First-principles data

- Sc2CuAu3 in #99: DFT-r2SCAN incompressibility 127 GPa
- AgCu2SbSe4 in #82: r2SCAN+rVV10 incompressibility 63 GPa
- ScTi2Sn in #63: DFT-r2SCAN incompressibility 93 GPa
- Ti3RuCu4 in #123: DFT-PBEsol incompressibility 177 GPa
- La2Y2Ge2O in #139: DFT-r2SCAN incompressibility 77 GPa
- ScGeTaO6 in #102: SevenNet-0 (machine-learned potential) incompressibility 194 GPa
- B2Al4P5As in #156: DFT-PBEsol incompressibility 95 GPa
- SbTe2IO12 in #2: r2SCAN+rVV10 incompressibility 115 GPa
- eta-carbide-type Ti4Ir2O: DFT-r2SCAN incompressibility 221 GPa; vs expt.: bulk modulus 251.8 GPa
- MoAlB4 in #71: DFT-PBEsol incompressibility 255 GPa
- BaSrPd2Zn2 in P-3m1: DFT-r2SCAN incompressibility 51 GPa
- Mn2GaCr3O8 in #166: r2SCAN+U incompressibility 187 GPa